Computed values

1. rhombohedral InN₅Sc₄ in No. 166: r²SCAN V/N 12 Å3/atom
2. monoclinic O₁₅Pd₅Sr₆ in No. 5: r²SCAN V/N 14 Å3/atom
3. orthorhombic CoN₂Ti₄ in No. 63: r²SCAN V/N 12 Å3/atom
4. hexagonal P₃W₂ in No. 187: PET-MAD-S 1.6 (machine-learned potential) V/N 16 Å3/atom
5. rhombohedral Au₄InLaMg₂ in No. 166: r²SCAN V/N 21 Å3/atom
6. rhombohedral F₆NiPt in No. 148, (101̄0) biaxial strain, ε = +1.5%: SevenNet-0 (machine-learned potential) V/N 13 Å3/atom [experiment: unstrained F6NiPt (R-3): volume = 12.00 Å³/atom (diffraction)]
7. tetragonal PtRu₂W in No. 123: r²SCAN V/N 14 Å3/atom
8. Cd6PbS3Te4 in R3m: r²SCAN V/N 32 Å3/atom
9. ZrZn in Pnma: PET-OMat-S (machine-learned potential) V/N 19 Å3/atom [experiment: ZrZn (Pm-3m): volume = 18.56 Å³/atom (diffraction)]
10. BaCu2In in P63/mmc: MACE-MPA-0 (machine-learned potential) V/N 26 Å3/atom
11. tetragonal Al₄AsSb₃ in No. 115: PBEsol V/N 28 Å3/atom
12. hexagonal Ce₃NiS₇Si in No. 173: r²SCAN V/N 22 Å3/atom
13. tetragonal MoPt₄W in No. 123, +2.4% axial strain in the [001] direction: PBEsol V/N 15 Å3/atom
14. zircon-type LuPO4 in I41/amd, +1.5% uniaxial strain along [001]: r²SCAN V/N 12 Å3/atom [experiment: unstrained LuPO4 (I41/amd): volume = 11.44 Å³/atom (298 K, diffraction)]
15. triclinic As₂BaCaP₂ in No. 2: MACE-MPA-0 (machine-learned potential) V/N 26 Å3/atom
16. tetragonal C₅Ti₄ in No. 87: PBEsol V/N 11 Å3/atom
17. monoclinic Co₅La₁₂Ru in No. 12: r2SCAN+rVV10 V/N 30 Å3/atom
18. monoclinic AsCs₂PZn₂ in No. 12: MACE-MPA-0 (machine-learned potential) V/N 31 Å3/atom
19. monoclinic Mg₂Ni₉O₁₃ in No. 8: r²SCAN V/N 9 Å3/atom
20. chalcopyrite CuSe₂Tl: LAK V/N 27 Å3/atom [experiment: volume = 24.81 Å³/atom (diffraction)]
21. cubic IrPt₃ in No. 221: r²SCAN V/N 15 Å3/atom
22. NaGaSe2 in R-3m: PET-OMAD-S (machine-learned potential) V/N 21 Å3/atom
23. cubic F₃Ge in No. 225: r²SCAN V/N 16 Å3/atom
24. cubic Mg₃O₄Zn in No. 221, (001) biaxial strain, ε = +1%: rigid-ion Morse (force field) V/N 10 Å3/atom
25. monoclinic Lu₂O₆Sr₃ in No. 12: r²SCAN V/N 16 Å3/atom
26. tetragonal AlSb in No. 136: MACE-MPA-0+D3(BJ) (machine-learned potential) V/N 31 Å3/atom [experiment: AlSb (F-43m): volume = 28.86 Å³/atom (diffraction)]
27. Cu, -2% axial strain in the [001] direction: AM05 V/N 11 Å3/atom [experiment: unstrained Cu (Fm-3m): volume = 11.81 Å³/atom (diffraction)]
28. Nb₀.₅Hf₀.₅B₂ in No. 191, random-alloy phase: r²SCAN V/N 10 Å3/atom
29. monoclinic Bi₂LuO₈Y in No. 5, 1/1 SL: HSE06 V/N 13 Å3/atom
30. triclinic AlBO₅Si in No. 2: r2SCAN+rVV10 V/N 10 Å3/atom
31. Cs2GeCl5Br in I4mm: PET-MAD-S 1.6 (machine-learned potential) V/N 31 Å3/atom
32. WMoRu5Cu in Amm2: r2SCAN+SOC V/N 14 Å3/atom